DFT results

## Ca6FeN5 (space group P63/mcm), (11-22) surface, ending in N (out of Ca2N) over N, half a plane of Fe, Ca, 2 Ca, 2 Ca (out of Ca2N) and N
r2SCAN meta-GGA results
isotropic surface stress f (tensile positive): 0.4 N/m

## hcp indium (space group P6_3/mmc, #194)
SevenNet-l3i5 (machine-learned potential) results
remark: doubtful: it relaxed to a cell whose proportions differ from the given one's by over 8%
volume per atom: 27.8 Å³ per atom
lab value: In (I4/mmm): volume 25.49 Å³/atom (diffraction)

## CaLaAu2 (space group P21/m)
r2SCAN meta-GGA results
average net Bader charge per Ca atom: 1.40 e
average net Bader charge per La atom: 1.48 e
average net Bader charge per Au atom: -1.44 e

## P6_3mc GaN(10-10)/Pmmm KAuO2(011) interface
r²SCAN+rVV10 with HSE06 band edges results
hole barrier from GaN into KAuO2: 1.34 eV
electron barrier from KAuO2 into GaN: 1.64 eV

## Li2Ba3Cd2As4 (space group P-3m1, #164)
r²SCAN+rVV10 results
ΔE(VB1–VB2): 0.00 eV

## HfCu2Zn3 (space group P6_3/mmc, #194)
r2SCAN meta-GGA results
real dielectric function ε1(633 nm): -9.9
Im(ε) at 633 nm: 21

## La12Ni5Bi (space group Immm)
r2SCAN meta-GGA results
bandgap calculated with spin–orbit coupling (SOC): 0.00 eV

## R-3m KNdS2(10-14) with a P6/mmm SrPd5(10-10) overlayer
r²SCAN+rVV10 with HSE06 band edges results
remark: this method failed a lab check: a barrier's change between two metals on one substrate; 4f levels left out
φBn: 1.32 eV
φBp: 1.75 eV

## ramsdellite TiO2 (space group Pnma), +1.2% biaxial strain in the (100) plane
PET-OMAD-S (machine-learned potential) results
volume per atom: 11.5 Å³ per atom
lab value: unstrained TiO2 (Pnma): volume 11.43 Å³/atom (diffraction)

## Mg2LuNbO6 (space group R3, #146)
r2SCAN meta-GGA results
softest optical mode frequency at q = 0 (negative if unstable): 155.7 cm⁻¹
average ε∞: 4.095
polarization-averaged long-wavelength refractive index: 2.024
optical birefringence (extraordinary minus ordinary): -0.037

## LuTaN2O (space group Pmc2_1, #26)
DFT (PBEsol) results
formation energy per atom: -1.97 eV atom⁻¹

## NbTi2SiC4 (space group P3m1, #156)
MACE-MPA-0 (machine-learned potential) results
C44: 46.56 GPa
Hill-averaged Poisson ratio: 0.345
vL (polycrystal): 7.247 km s⁻¹
polycrystalline transverse sound velocity: 3.523 km s⁻¹
Debye characteristic temperature from elastic data: 504.8 K